Simulation summary

r²SCAN predicts that Ag15Al4Sn (space group P4/mmm) has a volume of 17.1 Å^3/atom.
Experiment gives BaIrIn4 (Pmma) a volume of 25.03 Å³/atom (273 K, diffraction). r²SCAN predicts that BaIrIn4 (space group Pmma, #51) has a volume of 25.6 Å^3/atom.
r²SCAN predicts that Fr2BaSrF6 (space group Fm-3m, #225) has a volume of 23.9 Å^3/atom.
HSE gives stannite-type Cu2ZnSiTe4 (uniaxial strain ε = -1.5% along [110]) a volume of 26.6 Å^3/atom.
r²SCAN predicts that NbTaW2Si2 (space group Fmm2, #42) has a volume of 15.2 Å^3/atom.
r2SCAN+U predicts that Cu6FeO8 (space group Fm-3m, #225) has a volume of 12.3 Å^3/atom.
r²SCAN gives LaSn3Si3 (space group R-3, #148) a volume of 24.4 Å^3/atom.
As measured, unstrained AgAlO2 (P63/mmc) has a volume of 11.09 Å³/atom (diffraction). GGA-PBEsol predicts that AgAlO2 (space group P63/mmc) (+1.2% biaxial strain in the (11-20) plane) has a volume of 11.1 Å^3/atom.
r2SCAN+rVV10 gives Ta3SeIBr6 (space group P3m1, #156) a volume of 26.4 Å^3/atom.
Experiment gives unstrained InP (F-43m) a volume of 25.41 Å³/atom (diffraction). r²SCAN gives rock salt indium phosphide (space group Fm-3m, #225) (uniaxial strain ε = -0.75% along [111]) a volume of 20.7 Å^3/atom.
r²SCAN predicts that Hf2OF5 (space group Immm, #71) has a volume of 16.9 Å^3/atom.
r²SCAN predicts that Nb4MnFe3 (space group Im-3m) has a volume of 14.5 Å^3/atom.
r²SCAN predicts that AgCd2ZnF8 (space group P-1) has a volume of 14.1 Å^3/atom.
r²SCAN predicts that Sm2ReC2 (space group Pnma, #62) has a volume of 17.6 Å^3/atom.
r²SCAN gives LaCrN2 (space group Cmce, #64) a volume of 14.0 Å^3/atom.
r²SCAN predicts that Zr2PtNiGe2 (space group R3m) has a volume of 18.2 Å^3/atom.
In the lab, Cu2ZnSiS4 (Pmn21) shows a volume of 18.26 Å³/atom (296 K, diffraction). HSE gives stannite-type copper zinc silicon sulfide a volume of 18.2 Å^3/atom.
r²SCAN predicts that RaBaSiO4 (space group Pnma, #62) has a volume of 16.5 Å^3/atom.
GGA-PBEsol predicts that ordered Hg0.5Zn0.5Se (space group Cm, #8) (remark: doubtful: it relaxed to a cell whose proportions differ from the given one's by over 8%) has a volume of 25.6 Å^3/atom.
r²SCAN gives CdGa4As4Se (space group R3m, #160) a volume of 23.8 Å^3/atom.
HSE gives ZrTi3Co2Ni2Ge4 (space group Pm, #6) (pressurized to 6 GPa) a volume of 13.5 Å^3/atom.
GGA-PBEsol gives ordered AlAs0.2Sb0.8 (space group I-4, #82) a volume of 27.9 Å^3/atom.
r²SCAN predicts that LiBaAcO3 (space group Cmcm) has a volume of 17.5 Å^3/atom.
r²SCAN predicts that K2PaSi3O9 (space group P6_3/m, #176) has a volume of 15.4 Å^3/atom.